Calculated properties

Calculations on Tl2Ca2O5 in Cmc21 with r2SCAN meta-GGA yield an average volume per atom of 14.1 Å³/atom.
Calculations on NbRuRhCu in Pmmm with SCAN yield an average volume per atom of 13.9 Å³/atom.
Calculations on C18H16S2 in #14 with r2SCAN+rVV10 yield an average volume per atom of 9.7 Å³/atom. In the lab, it shows a volume of 10.58 Å³/atom (300 K, diffraction).
Calculations on Ga2 I3 Tl1 in #139 with r2SCAN+rVV10 yield an average volume per atom of 37.3 Å³/atom.
With r2SCAN+rVV10, we obtain for C10H11N3O2S in #9 an average volume per atom of 9.7 Å³/atom.
Calculations on As1 Ca1 La1 S1 in #160 with r2SCAN+rVV10 yield an average volume per atom of 26.6 Å³/atom.
Calculations on Al3 Ga1 N3 P1 in #38 (-1% uniaxial strain along [010]) with r2SCAN meta-GGA yield an average volume per atom of 12.7 Å³/atom.
With PET-OMat-S (machine-learned potential), we obtain for monoclinic InTaO4 (-1% uniaxial strain along [100]) an average volume per atom of 12.5 Å³/atom. In experiments on unstrained InTaO4 (P2/c), the volume is 11.98 Å³/atom (diffraction).
With DFT (PBEsol), we obtain for As4 In5 Sb1 in #119 an average volume per atom of 29.4 Å³/atom.
With MS1, we obtain for ZrVCo in Imma an average volume per atom of 14.9 Å³/atom.
Calculations on IrPt6Zn in C2/m with r2SCAN meta-GGA yield an average volume per atom of 14.9 Å³/atom.
Calculations on GeSi4C5 in I-4 with DFT (PBEsol) yield an average volume per atom of 10.6 Å³/atom.
With HSEsol, we obtain for ErPt2 Laves phase an average volume per atom of 17.8 Å³/atom. Experimentally, ErPt2 (Fd-3m) has a volume of 18.11 Å³/atom (diffraction).
Calculations on Ge4 La3 Pd2 Zn2 in #71 with r2SCAN meta-GGA yield an average volume per atom of 21.4 Å³/atom.
Calculations on full-Heusler TaFe2Al in #225 (at 4 GPa) with r2SCAN meta-GGA yield an average volume per atom of 12.4 Å³/atom.
With r2SCAN meta-GGA, we obtain for CaAgAu in C2/m an average volume per atom of 22.6 Å³/atom.